Simulation summary

Ca₂BiScO₆ [P2₁/c, No. 14] by r²SCAN -> average volume per atom 12.8 Å³/atom
Sr₂In₃Bi₃ [Pmmm, No. 47] by r2SCAN+rVV10 -> average volume per atom 30.1 Å³/atom
Sr₂Rh₄BiSb₃ [P4̄m2, No. 115] by r²SCAN -> average volume per atom 22.6 Å³/atom
Fe2GaCrO6 [R3] by r2SCAN+U -> average volume per atom 9.9 Å³/atom
ordered Sn₀.₂₅Si₀.₇₅O₂ [P2/m, No. 10] by rigid-ion Morse (force field) -> average volume per atom 9.2 Å³/atom
FeCo [R3̄m, No. 166] by r²SCAN -> average volume per atom 11.6 Å³/atom [experimental value: FeCo (Pm-3m): volume = 11.66 Å³/atom (diffraction)]
cubic ScB₁₂, under 4.5 GPa pressure by GGA-PBEsol -> average volume per atom 7.6 Å³/atom [experimental value: ScB12 (Fm-3m) at ambient pressure: volume = 7.80 Å³/atom (diffraction)]
Mg4PdCu2 [R-3m] by r²SCAN -> average volume per atom 17.2 Å³/atom
NbRu₄Al₃ [Cmmm, No. 65] by GGA-PBEsol -> average volume per atom 13.8 Å³/atom
TiVN₂ [R3̄m, No. 166], -1.5% (0001) biaxial strain by GFN1-xTB (tight binding) -> average volume per atom 8.2 Å³/atom
MgCuAl [Imma] by PET-OMAD-S (machine-learned potential) -> average volume per atom 15.5 Å³/atom
Sr₂AlAsO₆ [P6₃mc, No. 186] by r²SCAN -> average volume per atom 11.4 Å³/atom
MgFe₂PaO₆ [R3, No. 146] by r2SCAN+U -> average volume per atom 11.7 Å³/atom
C₂H₆Ag₂N₁₂ [C2/c, No. 15] by r2SCAN+rVV10 -> average volume per atom 10.1 Å³/atom [experimental value: volume = 10.99 Å³/atom (233 K, diffraction)]
Hf₃Ni₂IrCu₃Al₃ [Imm2, No. 44] by MACE-MPA-0 (machine-learned potential) -> average volume per atom 14.8 Å³/atom
PbHg₆Al₈Te₂₀ [I4̄, No. 82] by r2SCAN+rVV10 -> average volume per atom 32.8 Å³/atom
Hf₃Zr₂N₄ [C2/m, No. 12] by r²SCAN -> average volume per atom 13.1 Å³/atom
Dy₇Ir₂Te₂ [Imm2, No. 44] by r²SCAN -> average volume per atom 26.6 Å³/atom
C₁₃H₁₂O₂ [P1̄, No. 2] by r2SCAN+rVV10 -> average volume per atom 8.9 Å³/atom
Mg6MnGa2 [P-62m] by GGA-PBEsol (remark: not the ground state) -> average volume per atom 19.0 Å³/atom
AcVOSe₂ [C2/m, No. 12] by r²SCAN -> average volume per atom 20.5 Å³/atom
Al2NP [R3m], -2.4% biaxial strain in the (0001) plane by DFT-LDA -> average volume per atom 14.1 Å³/atom
VMoO5 [P1] by r2SCAN+U+rVV10 -> average volume per atom 12.8 Å³/atom [experimental value: VMoO5 (P4/n): volume = 13.30 Å³/atom (diffraction)]
InBiO2 [P63/mmc], -1.2% biaxial strain in the (11-20) plane by r2SCAN+SOC -> average volume per atom 16.6 Å³/atom
MgCd2S2Se [Imm2] by r2SCAN+rVV10 -> average volume per atom 25.3 Å³/atom
HoVO₄ [P2₁/c, No. 14] by r²SCAN -> average volume per atom 12.2 Å³/atom [experimental value: HoVO4 (I41/amd): volume = 12.98 Å³/atom (diffraction)]
Sc₃CoAl₃Ge₂ [P6̄2m, No. 189], +1% (101̄0) biaxial strain by SevenNet-l3i5 (machine-learned potential) -> average volume per atom 17.2 Å³/atom
Rh [Cmcm, No. 63] by r²SCAN -> average volume per atom 13.9 Å³/atom [experimental value: Rh (Fm-3m): volume = 13.75 Å³/atom (diffraction)]
YBiCoO₆ [P4/nmm, No. 129] by r2SCAN+U+rVV10 -> average volume per atom 11.4 Å³/atom
CrB-type ScSi, +2% (100) biaxial strain by WC -> average volume per atom 18.2 Å³/atom
chalcopyrite-type ZnSnSb₂, uniaxial [100] strain of -1.5% by GGA-PBEsol -> average volume per atom 30.9 Å³/atom
TaPd [P4/nmm, No. 129] by r2SCAN+SOC -> average volume per atom 16.4 Å³/atom